Formula  Space group  Case  measured  Theory  Remark  Result
AgPSe4  C2/c, no. 15  -  -  r2SCAN+rVV10  -  field gradient Vzz (Ag) 8.72 ×10²¹ V/m²; field gradient's asymmetry (Ag) 0.40; field gradient Vzz (P) -4.62 ×10²¹ V/m²; field gradient's asymmetry (P) 0.58
Cd2CaK2Te4  C2/m, no. 12  -  -  DFT-HSE06  -  computed smallest direct gap 2.103 eV
Pd4Zr3Sb4  Pm, no. 6  -  -  DFT-r2SCAN  -  elastic constant (C11) 144 GPa; elastic constant (C12) 86.8 GPa; elastic constant (C13) 77.7 GPa; elastic constant (C22) 156 GPa; elastic constant (C23) 99.8 GPa; elastic constant (C33) 209 GPa
InYSeS  P-6m2, no. 187  -  -  r2SCAN+rVV10  -  gap slope with pressure -50.0 meV/GPa; computed gap slope with log volume 2.27 eV; hydrostatic bulk modulus 45.5 GPa
Sr2NaIO6  P2_1/c, no. 14  -  -  DFT-r2SCAN  -  isochoric specific heat at 298 K 0.463 J/(g K)
ZnMg3Te4  P-43m, no. 215  -  -  DFT-r2SCAN  -  lowest optical phonon at the zone centre (negative if imaginary) 57.90 cm⁻¹; mean electronic relative permittivity 5.566; long-wavelength refractive index (mean over directions) 2.359; birefringence (extraordinary less ordinary index) 0.000
BiMnO3 (bismuth manganite)  C2/c, no. 15  -  a = 9.569, b = 5.602, c = 9.879 Å (single crystal, 4.8 K, single-crystal X-ray diffraction, on the paper's own axes)  optB86b-vdW  -  lattice constant a 9.555 Å; lattice constant b 5.526 Å; lattice constant c 9.685 Å; cell angle β 108.65 degrees
P6_3/mmc Ti2AlN(0001)/Pbcm CaNb2O4(010) contact  -  -  -  r2SCAN+rVV10 with HSE06 band edges  this method failed a lab check: a barrier's change between two metals on one substrate  electron barrier 2.07 eV; hole barrier 0.03 eV
HgCu2Cs2Cl6  C2/m, no. 12  -  -  r2SCAN+rVV10  -  hole mass (along b) 1.0 m_e; hole mass (at 16° from c) 3.6 m_e; hole mass (at 16° from the normal to the bc plane) 17 m_e
I4/mcm Ta2Ni(211)/F-43m CdTe(110) contact  -  -  -  r2SCAN+rVV10 with HSE06 band edges  this method failed a lab check: a barrier's change between two metals on one substrate  electron barrier 0.21 eV; hole barrier 1.08 eV
Ba6ZrSe8  Fm-3m  -  -  CAM-B3LYP  -  computed band gap 5.51 eV
ZnLiRbO2  C2/m, no. 12  -  -  HSE03  -  electron effective mass 0.36 m_e
Bi4Pd15Y  P4/mmm, no. 123  -  -  DFT-r2SCAN  -  interband ε2 (0.5 eV) 64; interband ε2 (0.75 eV) 41; interband ε2 (1 eV) 36; interband ε2 (1.25 eV) 27; interband ε2 (1.5 eV) 24; interband ε2 (2 eV) 32
ZnMgBaO3  Cmcm, no. 63  -  -  r2SCAN shifted to the HSE06 gap  -  refractive index at long wavelengths 1.91; electronic permittivity 3.67; refractive index at 589 nm 1.95; birefringence at long wavelengths 0.011; birefringence at 589 nm 0.011; Abbe number 35
GaV6As  Pm-3, no. 200  -  -  DFT-r2SCAN  -  electrons per atom (filled shells, As 4s) 1.5; band centre from the Fermi level (filled shells, As 4s) -12.51 eV; electrons per atom (filled shells, As 4p) 3.8; band centre from the Fermi level (filled shells, As 4p) -4.80 eV
Cd3MgO4  P-43m, no. 215  point defect Vac_Mg  -  r2SCAN with HSE06 band edges  further charges may be stable  zero phonon line (electron capture at charge +2) 0.94 eV; classical barrier to nonradiative capture (electron capture at charge +2) 0.00 eV
SrH4P2O6  P-1, no. 2  -  -  r2SCAN+rVV10  -  bulk over shear modulus 1.83; longitudinal sound speed 4.53 km/s; transverse sound speed 2.55 km/s; mean sound speed 2.83 km/s; Debye temperature 376 K; minimum lattice thermal conductivity 1.1 W/(m K)
La2Au17  R-3m  -  -  DFT-r2SCAN  -  unscreened plasma energy of free electrons 3.90 eV; least unscreened plasma energy over polarisations 3.53 eV; lowest plasmon 22.41 eV; plasmonic quality −ε1/ε2 at 633 nm 0.71; sunlight absorbed by an opaque piece 34 %; daylight through a 10 nm film 37 %
Pa2CeCs2Se6  C2/m, no. 12  -  -  r2SCAN+rVV10  -  magnetic moment 0.36 μB/atom
ZnNa2Br4  Pnma, no. 62  (100) facet  -  DD-RSH-CAM, as a correction to r2SCAN+rVV10  -  surface ionisation energy by DD-RSH-CAM 9.38 eV; surface electron affinity by DD-RSH-CAM 2.23 eV
Ag2IrY8  C2/m, no. 12  -  -  DFT-r2SCAN  -  plasma frequency 1.78 eV; rms Fermi velocity 2.25 ×10⁵ m/s; resistivity times mean free path 37.1 ×10⁻¹⁶ Ω m²; lowest plasma frequency 1.66 eV; highest plasma frequency 1.92 eV; resistivity times mean free path along best axis 32.9 ×10⁻¹⁶ Ω m²
Ga3Co4Zr  R-3m, no. 166  -  -  DFT-r2SCAN  metallic, and in good metals electrons carry most of the heat  bulk over shear modulus 2.05; longitudinal sound speed 5.53 km/s; transverse sound speed 3.01 km/s; mean sound speed 3.36 km/s; Debye temperature 427 K; minimum lattice thermal conductivity 1.2 W/(m K)
Al2CO (aluminum monoxycarbide)  I-42d, no. 122  -  -  DD-r2SCANH  -  computed smallest direct gap 3.840 eV
NiHgO2  R-3m, no. 166  -  -  DFT-HSE06  -  computed band gap 2.15 eV
Bi3LaTe6  P2_1/m, no. 11  -  -  r2SCAN+rVV10  -  field gradient Vzz (La) -3.18 ×10²¹ V/m²; field gradient's asymmetry (La) 0.26; quadrupole coupling size (La) 15.8 MHz; highest NQR line (La) 3.37 MHz
fluorite-type silica  -  -  SiO2 (P3121): volume 12.62 Å³/atom (diffraction)  rev-vdW-DF2  -  volume 7.9 Å³/atom
Ga3Ni7  C2/m, no. 12  -  -  DFT-r2SCAN  -  bulk modulus 197 GPa
α-Pd3Nb  -  point defect Zr_Pd (site 1 of 2), 1 of 27 replaced  -  PET-OMat-S (machine-learned potential)  -  substitution energy 0.47 eV
Ag2ReCl6 (silver hexachlororhenate)  R-3, no. 148  -  -  r2SCAN+rVV10  -  highest phonon frequency 350 cm-1; mean phonon frequency 158 cm-1; Debye temperature of the mean phonon frequency 302 K; widest phonon gap 78 cm-1; zero point energy 29.3 meV/atom; isochoric specific heat at 298 K 0.342 J/(g K)
Al4Cr2O9  P-3c1  -  -  r2SCAN+U  -  hole mass (in the ab plane) 6.9 m_e; hole mass (along c) 9.3 m_e
MnFe7  I4/mmm  -  -  DFT-r2SCAN  -  formation energy 0.06 eV/atom
CdHgTe2  P3m1, no. 156  point defect Li_Hg  -  DFT-HSE06  -  transition level above valence band (0/-1) 0.04 eV; transition level below conduction band (0/-1) 0.57 eV